DFT results

Task: estimate the r2SCAN result for the In3PtIrTi3(0001) surface (P-6) (half a layer of Ti termination above IrPtIn3).
Answer: site-projected magnetic moment of the outermost Ti atoms 0.81 Bohr magnetons

Q: What does r2SCAN give for NpPbRbO6 (Imma)?
A: The Bader partial charge averaged over Rb sites is 0.93 e, the Bader partial charge averaged over Pb sites is 2.19 e, the Bader partial charge averaged over Np sites is 2.96 e and the Bader partial charge averaged over O sites is -1.01 e.

Q: What does r²SCAN shifted to the HSE06 gap give for Ba3LaV3O12 (Cm)?
A: The absorption threshold for vertical transitions at α = 1 μm⁻¹ is 5.14 eV, the theoretical offset of the absorption onset above the band gap is 0.15 eV, the absorption threshold for vertical transitions at α = 10 μm⁻¹ is 5.38 eV, the 589 nm absorption coefficient due to k-conserving transitions is 0.00 per μm and the ideal solar cell efficiency for a 0.5 μm thick absorber with direct absorption only is 0.0 %.

Q: What does r²SCAN on a learned potential's paths give for Ba vacancy hopping in WBa2O3F4 (Cc) (ion charge: 2, path: the easiest that leads in all three directions)?
A: The energy barrier for 3D migration is 1.52 eV.

Task: estimate the PBE0 result for CaZnF4 (I41/a).
Answer: total magnetic moment per atom 0.00 μ_B/atom

Task: estimate the r2SCAN result for GaAu4La2Si3 (P-4m2) (remark: metallic, and in good metals electrons carry most of the heat).
Answer: bulk-to-shear modulus ratio 2.48, longitudinal sound velocity vL 4.12 km s⁻¹, vt 2.11 km s⁻¹, vm 2.36 km s⁻¹, Debye temperature 260 K and minimum lattice thermal conductivity κ_min 0.63 W/m·K

Task: estimate the HSE06 result for CdZn5MgTe7 (Cm).
Answer: minimum optical phonon frequency ω_min at the Γ point (imaginary modes negative) 29.47 cm-1

Task: estimate the r²SCAN+SOC result for conduction-band electrons in C6H6KNaO7 (P-1) (remark: The electrons are so heavy that they may hop rather than move in bands, which the calculation assumes).
Answer: peak τ-scaled power factor σS²/τ at room temperature 2.9 ×10¹⁰ W/(m K² s), peak τ-scaled power factor σS²/τ at 600 K 3.1 ×10¹⁰ W/(m K² s) and peak τ-scaled power factor σS²/τ at 900 K 3.6 ×10¹⁰ W/(m K² s)

Task: estimate the r2SCAN result for the ordered Hf0.5Zr0.5Os(100) surface (Fm-3m).
Answer: E_surf 2.82 J m⁻²

Task: estimate the MACE-MPA-0+D3(BJ) (machine-learned potential) result for IrRbCs2O6 (Fm-3m).
Answer: vL (polycrystal) 2.834 km s⁻¹, speed of sound (shear waves, polycrystal) 1.299 km s⁻¹ and ΘD (elastic) 161.1 K

Task: estimate the r2SCAN result for SnAu6Ba12 (Im-3).
Answer: elastic stiffness constant C11 34.5 GPa, elastic stiffness constant C12 10.1 GPa and elastic stiffness constant C44 6.5 GPa

Q: What does r2SCAN give for GaSi3C3N (Pmm2)?
A: The enthalpy of formation is -0.38 eV atom⁻¹.

Task: estimate the r2SCAN result for Mg14AlSn (Amm2).
Answer: ħω_p (intraband, unscreened) 5.70 eV, lowest principal unscreened plasma frequency 5.64 eV, position of the lowest plasmon resonance 11.54 eV, quasi-static Q_LSPR (−ε1/ε2) at 633 nm 2.4, solar energy absorption of an opaque layer 12 % and daylight transmission at 10 nm thickness 20 %

Task: estimate the r2SCAN result for AgSi2BO6 (C2/c).
Answer: electron effective mass in a direction tilted 5 degrees from the perpendicular to the ab plane 0.51 m₀, b-axis electron effective mass 0.67 m₀ and electron effective mass at 5° from the a axis 0.72 m₀

Task: estimate the r2SCAN result for ZrCoGe3 (Cmmm).
Answer: avg. Im ε_inter for λ from 800 to 2500 nm 24

Task: estimate the r2SCAN result for GaMg2As (R-3m).
Answer: width of the energy range where the principal components of Re ε differ in sign 0.37 eV and avg. Im ε_inter for λ from 800 to 2500 nm 4.8

Task: estimate the PBEsol result for Fe2O5 (C2/m) (remark: not the ground state).
Answer: enthalpy of formation -0.92 eV atom⁻¹

Task: estimate the r²SCAN+rVV10 result for the 189Os Mössbauer spectrum of K2OsO2Br4 (I4/mmm).
Answer: Os Mössbauer isomer shift with respect to the ¹⁸⁹Ir source -0.47 mm/s

Task: estimate the LDA+SOC result for beta-Sn (I41/amd) (+0.5% uniaxial strain along [001]).
Answer: minimum optical phonon frequency ω_min at the Γ point (imaginary modes negative) 46.71 cm-1

Q: What does r2SCAN give for Ta2Nb2CN (Pm)?
A: The average distance from the Nb site to its 3 nearest neighbors is 2.193 Å.

Q: What does rSCAN give for Zn2PN3 (Cmce)?
A: The theoretical direct band gap is 2.194 eV.

Task: estimate the r2SCAN result for Ir3Hf2Ca (P4/mmm) (remark: the magnetic order is undecided).
Answer: max. atomic moment 0.08 Bohr magnetons, μ0M 0.01 T, abs(P(EF)) 7 % and energy of the lowest non-ferromagnetic order relative to the ferromagnetic state 0.0 meV per magnetic atom

As measured, unstrained Ca3SiO (Imma) has a band gap of 0.87 eV (powder, diffuse reflectance).
Q: What does LAK give for Ca3SiO (Imma) (-3% biaxial strain in the (010) plane) (remark: doubtful: the gap is so narrow that the bands may be crossed or inverted)?
A: The theoretical direct band gap is 0.140 eV.

Task: estimate the r2SCAN result for FePSe (P21/c).
Answer: total magnetic moment per atom 0.00 μ_B/atom

Task: estimate the r2SCAN result for Sn8AlLa2 (P4/mmm).
Answer: product of resistivity and electron mean free path along the least favourable axis 18.1 ×10⁻¹⁶ Ω m²

Q: What does r²SCAN+U give for Ni5Se4O12Br2 (P-1) (at 300 K)?
A: The 50% thermal conductivity accumulation frequency is 41 cm-1 and the 90% thermal conductivity accumulation frequency is 153 cm-1.

Q: What does r²SCAN+rVV10 with HSE06 band edges give for R-3m YOF(0001) on I4/mmm Ca4P2O(001)?
A: The valence band offset (YOF relative to Ca4P2O) is -4.01 eV and the conduction band offset (YOF relative to Ca4P2O) is 0.613 eV.

Q: What does r2SCAN give for CrGeON (Pmc21)?
A: The energy above the convex hull is 659 meV atom⁻¹, the cohesive energy of the solid is 4.30 eV atom⁻¹ and the D_calc is 5.37 g/cm^3.

Task: estimate the r2SCAN result for Au2Sb (Cmcm).
Answer: Bader partial charge averaged over Au sites -0.33 e and Bader partial charge averaged over Sb sites 0.66 e

Task: estimate the GFN1-xTB (tight binding) result for Ga2Al3P4As (Imm2) (at 2 GPa).
Answer: minimum optical phonon frequency ω_min at the Γ point (imaginary modes negative) 64.33 cm-1

Q: What does r2SCAN give for Pt2HfMg (Fm-3m)?
A: The electronic density of states at the Fermi level N(EF) is 0.44 per eV per atom.

Q: What does r2SCAN give for Cu3PdNi4 (P2/c)?
A: The Ni 3d partial density of states at the Fermi level per eV per Ni atom is 1.29, the Pd 4d partial density of states at the Fermi level per eV per Pd atom is 0.40 and the Cu 3d partial density of states at the Fermi level per eV per Cu atom is 0.18.